Computed values

compound	space group	case	measured	method	V/N [Å^3/atom]
monoclinic Ti3GaTl9O12	Pm	-	-	r2SCAN	19.4
orthorhombic Mg2BO4H	Pna21	-	-	r²SCAN+rVV10	8.7
monoclinic Ga2AgCuSe4	C2	-	-	PET-OMAD-S (machine-learned potential)	22.9
HfFeP	Pnma	-	-	r2SCAN	14.1
(NH4)2PuCl6	Fm-3m	-	-	r²SCAN+rVV10	15.3
orthorhombic Au3RhLa2	Pmm2	-	-	r2SCAN	24.2
LaFCl2	P63/mmc	-	-	r²SCAN+D3(BJ)	23.9
monoclinic PaBa2P3	C2/m	-	-	r²SCAN+rVV10	29.7
rhombohedral Zn3AgSc4	R-3m	-	-	r2SCAN	18.9
VPt	P4/mmm	+2% uniaxial strain along [001]	unstrained VPt (P4/mmm): volume 14.08 Å³/atom (diffraction)	r²SCAN-L	14.4
hexagonal SnNi3	P63/mmc	-	volume 12.89 Å³/atom (diffraction)	vdW-DF3-opt1	12.5
monoclinic PtNb2Ta2	Cm	-	-	HSE06	17.3